Within r2SCAN+rVV10, InNaI4 (10-3) (space group P2_1/c, #14) (terminated by Na0.5I (out of InNaI4) over Na0.5InI3 (out of InNaI4) and InNaI4, from the bulk band edges) is found to have an E_vac − E_CBM of 3.41 eV. Within r²SCAN, U2LiKS5 (space group I4/mcm, #140) is found to have an electron DOS effective mass of 5.5 m0, a conduction band effective density of states N_c at 300 K of 3.2e+20 cm^-3, a separation between the lowest conduction band and the next one of the same spin of 0.02 eV, a valence-band hole effective mass of 7.0 m0, a hole density-of-states effective mass of 4.4 m0 and a N_v at 300 K of 2.3e+20 cm^-3. D024 Pt3Ti (under biaxial strain of +0.5% in the (10-10) plane) was studied in PBEsol, where its V/N equals 14.9 A^3/atom. In experiments on unstrained Pt3Ti (P-3m1), the volume is 14.61 Å³/atom (diffraction). interfacial W_Ti in TiN(001)/In0.5Ga0.5As(001) (incorporated dose: 1.44x10^14 at/cm2) was studied in HSE06 (remark: the contact is strongly strained; an idealized interface; the same calculation in r2SCAN failed its lab check on Si and Ge), where its E(solute at interface) − E(solute in bulk TiN) equals -0.47 eV. Within r²SCAN, Zn2Cd4Mg2PTe7 (space group Cm, #8) (pair in the far arrangement) (remark: doubtful: the reference from which the result counts may be unsound) is found to have a pair binding energy (negative = bound) of 0.020 eV. Within r2SCAN+rVV10, C15H9ClO2 (space group P-1, #2) is found to have an electron DOS effective mass of 6.6 m0, a conduction band effective density of states N_c at 300 K of 4.2e+20 cm^-3, an energy separation to the next conduction band of 0.03 eV, a valence-band hole effective mass of 10 m0, a hole density-of-states effective mass of 9.7 m0 and a N_v at 300 K of 7.6e+20 cm^-3. Rb4Np3S10 (space group I4/mmm) was studied in r2SCAN+rVV10, where its DOS at the Fermi level (SOC included) equals 0.44 per eV per atom. TaBO4(100) [I4_1/amd] on a HfO2(111) [Fm-3m] substrate was studied in r2SCAN+rVV10 with HSE06 band edges, where its hole barrier from TaBO4 into HfO2 equals 0.0810 eV and its electron barrier from HfO2 into TaBO4 equals -0.0580 eV. Electrons in Ag3TiF7 (space group R3m) was studied in r2SCAN+SOC, where its Seebeck coefficient at 600 K and a carrier concentration of 1e+18 cm⁻³ equals -540 uV/K, its Seebeck coefficient at 600 K and a carrier concentration of 1e+19 cm⁻³ equals -343 uV/K, its Seebeck coefficient at 600 K and a carrier concentration of 1e+20 cm⁻³ equals -160 uV/K and its Seebeck coefficient at 600 K and a carrier concentration of 1e+21 cm⁻³ equals -41 uV/K. Within r2SCAN with HSE06 band edges, the Ti5Ge3/H-terminated diamond(001) interface (remark: this method failed its lab check) is found to have an E_c − E_F at the interface of 4.89 eV and an E_F − E_v at the interface of 0.40 eV. Within r2SCAN+rVV10, CdTbCsSe3 (space group Cmcm, #63) (remark: 4f levels left out) is found to have a formation energy relative to the convex hull of 0.0 meV atom⁻¹ and a mass density of 5.70 g/cm³. In experiments on CdTbCsSe3 (Cmcm), the density is 5.682 g/cm³ (orthorhombic, 153 K, X-ray density). PbRaSe2 (space group Pmm2, #25) was studied in r2SCAN+rVV10, where its formation energy relative to the convex hull equals 51 meV atom⁻¹, its energy of cohesion equals 3.95 eV per atom, its mass density equals 6.97 g/cm³ and its formation energy with SOC equals -1.364 eV per atom.